| Formula | Symmetry | Case | Theory | Remark | Result | experimental value |
|---|---|---|---|---|---|---|
| Co₂FeNi | Cmme | - | r²SCAN | - | avg. Bader charge (Fe) 0.35 e; avg. Bader charge (Co) -0.04 e; avg. Bader charge (Ni) -0.27 e | - |
| Fe₄Ni₅ | I4/mmm | - | GGA-PBEsol | - | mean spin polarisation of the phonon-limited current 98 %; largest phonon-limited transport spin polarisation along any direction 98 %; abs(mean current spin polarization), e–ph scattering only 98 %; phonon-limited resistivity along the most conductive direction at 300 K 2.64 micro-ohm cm | - |
| AgZn2F5 | Cmcm | - | r²SCAN | - | F a-axis RMS displacement at 298 K 0.142 angstrom; F rms displacement from equilibrium along b, ⟨u_b²⟩^(1/2), at 298 K 0.129 angstrom; rms displacement of F along c at 298 K 0.129 angstrom | - |
| Y6CoV5O24 | F222 | - | r2SCAN+U | the magnetic order is undecided | energy by which FM order is favored over the best competing order 0.0 meV per magnetic atom | - |
| Mg3TiAu4 | Pmmm | - | r²SCAN | - | modulus of the Ti atomic spin moment with SO coupling 0.81 μB | - |
| lanthanum copper oxysulfide (LaCuOS) | P4/nmm | - | MS2 | - | mean atomic volume 16.6 Å³ per atom | volume 17.00 Å³/atom (diffraction) |
| trisodium bismuthide (Na₃Bi) | Fm-3m | - | HSE06+SOC | - | carrier concentration n = p in the undoped material at 300 K 1.8e+18 per cm³; carrier concentration n = p in the undoped material at 600 K 6.3e+18 per cm³; carrier concentration n = p in the undoped material at 900 K 1.6e+19 per cm³ | - |
| NaO₈Rb₃W₂ | P-3m1 | - | r²SCAN | - | ΔHf -2.36 eV atom⁻¹ | - |
| Al₂MgMnO₆ | R-3 | - | r²SCAN | - | largest local moment 2.54 μB; magnetic polarization J 0.00 T; energy by which FM order is favored over the best competing order -3 meV per magnetic atom | - |
| Sc5TaC4 | C2/m | (001) surface, ending in half a plane of Sc over Sc and C | r²SCAN | - | tensile surface stress τ averaged over in-plane directions -0.5 N/m | - |
| NiPPt₅ | P4/mmm | - | r²SCAN | - | logarithmic volume derivative of the magnetic moment 0.82; bulk modulus B 237 GPa | - |
| Ga₃LaSc | Cmcm | - | r²SCAN | - | optical reflectivity R at 450 nm 45 %; optical reflectivity R at 550 nm 46 %; optical reflectivity R at 633 nm 50 %; optical reflectivity R at 650 nm 51 % | - |